Computed values

## Zr7P4 (C2/m)
r²SCAN results
C11: 208 GPa
C12: 101 GPa
C13: 121 GPa
C22: 222 GPa
C23: 113 GPa
C33: 196 GPa

## CoGe2 (Cmce)
r²SCAN results
volume: 14.1 Å3/atom

## MgCdZn2S4 (I-42m)
DD-PBE0 results
calculated bandgap energy: 3.52 eV

## CdAl4As4S (R3m)
r²SCAN results
number of electrons in occupied 4d states per Cd atom: 10
occupied Cd 4d band centre relative to the VBM: -8.34 eV
number of electrons in occupied 3p states per Al atom: 1.7
number of electrons in occupied 4s states per As atom: 1.4
occupied As 4s band centre relative to the VBM: -10.64 eV
number of electrons in occupied 4p states per As atom: 4.0

## CuAu-type In0.5Ga0.5P, conduction electrons
HSE06+SOC results
Seebeck coefficient S at T = 900 K and doping concentration 1e+18 cm⁻³: -468 μV K⁻¹
Seebeck coefficient S at T = 900 K and doping concentration 1e+19 cm⁻³: -290 μV K⁻¹
Seebeck coefficient S at T = 900 K and doping concentration 1e+20 cm⁻³: -173 μV K⁻¹

## MnRhPt2 (Cmmm)
r²SCAN results
maximum sphere-projected spin moment: 4.05 μ_B

## CdBiO2Cl (P21/m)
OFR2 results
volume: 18.7 Å3/atom
measured: volume = 18.65 Å³/atom (293 K, diffraction)

## LiSn3I8 (R-3m)
r2SCAN+rVV10 results
number of electrons in occupied 5s states per Sn atom: 1.9
normalized first moment of the occupied Sn 5s projected density of states about EF: -5.69 eV
number of electrons in occupied 5p states per Sn atom: 1.8
number of electrons in occupied 5p states per I atom: 5.2
normalized first moment of the occupied I 5p projected density of states about EF: -2.23 eV

## BaMgSn6 (P4/mmm)
r²SCAN results
interband part of Im ε(ω) at a photon energy of 3 eV: 17
interband part of Im ε(ω) at a photon energy of 5 eV: 5.6

## La4SbAsTe2 (P2/m)
r2SCAN+rVV10 results
absorption cross section per particle volume (C_abs/V) for a small sphere immersed in water, 400 to 700 nm: 9.0 μm²/μm³
absorption cross section per particle volume (C_abs/V) for a small sphere immersed in water, 700 to 1350 nm: 16 μm²/μm³

## FeAl2Si (P63/mmc)
PET-OMat-S (machine-learned potential) results
remark: without LO-TO splitting
maximum zone-center phonon frequency (no LO-TO splitting): 403 cm^-1

## Rb2BaHgF8 (P2/m)
r²SCAN results
average electron effective mass: 22.00 m_e

## KLiSnS2 (C2/m), pressure: 1 GPa
HSE06 results
lowest optical phonon frequency at Γ (imaginary shown as negative): 32.75 cm^-1

## Ti2VC3 (P-3m1)
revTPSS results
E_f: -0.86 eV per atom

## HfVO4F (C2/m)
r²SCAN results
effective electron mass m*e (∥ [10−1]): 1.1 m_e
electron effective mass along b: 2.0 m_e
electron effective mass at 19° from [101]: 3.4 m_e

## AgAsSeO6 (P312)
r2SCAN+SOC results
valence-band spin-splitting energy: 0.00 meV
VB spin-splitting coefficient α: 0.05 eV Å
conduction band spin-splitting energy: 0.00 meV

## amorphous Si70Y30 oxide
r2SCAN+rVV10 results
remark: a learned potential made the glass; this method failed its lab check; its conductivities tend to be low
thermal conductivity at 600 K from Allen-Feldman theory: 0.909 W/(m K)

## Ru3As7P5 (P1), +1% [010] uniaxial strain
PET-MAD-S 1.6 (machine-learned potential) results
volume: 17.8 Å3/atom

## Sr3MgIrO6 (R-3c), at a temperature of 600 K
r²SCAN results
κL along a in a single 100 nm grain: 1.6 W/(m K)
single-grain lattice thermal conductivity κl (b axis, 100 nm grain): 1.6 W/(m K)
lattice thermal conductivity κL of an individual 100 nm crystallite along the c axis: 2.5 W/(m K)

## EuGdAgTe3 (P21/m)
r2SCAN+rVV10 results
current spin polarization: 100 %

## Hf4FeAl (P4/mcc)
r²SCAN results
intraband plasma frequency: 2.51 eV
r.m.s. Fermi speed: 2.64 ×10⁵ m/s
λ × ρ0: 23.0 ×10⁻¹⁶ Ω m²
minimum plasma energy ħω_p: 2.10 eV
highest plasma frequency ωp in any direction: 3.17 eV
best-axis ρλ: 16.2 ×10⁻¹⁶ Ω m²

## MgTi5O10 (P21/m), (001) surface, ending in 2 O over MgO
r²SCAN results
sphere-integrated magnetic moment of the topmost titanium atoms: 0.21 μ_B

## Sr2ZnI6 (C2/m)
r2SCAN+rVV10 results
lowest optical phonon frequency at Γ (imaginary shown as negative): -78.67 cm^-1

## ThReB4 (Cmmm)
r²SCAN results
orbital-resolved DOS at EF for Th 6d (eV⁻¹ per Th atom): 0.14
orbital-resolved DOS at EF for Th 5f (eV⁻¹ per Th atom): 0.20
orbital-resolved DOS at EF for Re 5d (eV⁻¹ per Re atom): 0.60
orbital-resolved DOS at EF for B 2p (eV⁻¹ per B atom): 0.063

## Ti5Si3–6H-SiC(0001) interface
r2SCAN with HSE06 band edges results
remark: this method failed its lab check
Ec − EF at the interface: 0.95 eV
EF − Ev at the interface: 1.96 eV
measured: Ti5Si3 on SiC (α): Schottky barrier for electrons = 0.9 eV (n-type, polycrystalline silicide contact)

## CsHSeO4 (P21/c)
r2SCAN shifted to the HSE06 gap results
zero-frequency electronic refractive index: 1.60
high-frequency dielectric constant: 2.57
index of refraction at 589 nm: 1.62
double refraction at long wavelengths: 0.040
birefringence at a wavelength of 589 nm: 0.041
V-number: 58

## Ag3NbTe2S2 (Cmm2)
r2SCAN+rVV10 results
centroid of the Ag-projected phonon DOS: 91 cm^-1
centroid of the Nb-projected phonon DOS: 207 cm^-1
centroid of the Te-projected phonon DOS: 114 cm^-1
centroid of the S-projected phonon DOS: 262 cm^-1

## AgIn0.75Ga0.25Se2 (I-42d), random alloy
HSE06 results
bandgap calculated with spin–orbit coupling (SOC): 0.99 eV
calculated band gap bowing parameter: 0.13 eV

## Y4ZnPSe2 (P2/m)
r²SCAN results
E_f: -1.57 eV per atom

## P21/m ZrSe3(001) on P-3m1 SrMg2As2(0001)
r2SCAN+rVV10 with HSE06 band edges results
ΔEv (ZrSe3 relative to SrMg2As2): -0.19 eV
ΔEc (ZrSe3 relative to SrMg2As2): -1.10 eV

## CoMnV4O12 (01-1) (P1), top layer 2 O, then MnV2O2 and, on the other side, top layer 2 O, then CoV2
r2SCAN+U results
averaged surface energy E_surf: 0.51 J m-2
occupied surface-state energy relative to the VBM: 0.12 eV
average tensile surface stress (τ11 + τ22)/2: -0.8 N/m

## alpha-Al2O3 (R-3c), defect pair of substitutional C on the O site and substitutional C on the O site (CO–CO)
PBE0 results
remark: C_O–C_O(+8) may not be converged; the host may rearrange around C_O–C_O(+8); C_O(+4) may not be converged; a level of C_O–C_O may be missing
E_bind ((C_O–C_O)^8+ from C_O^4+ + C_O^4+, > 0 is attractive): -2.11 eV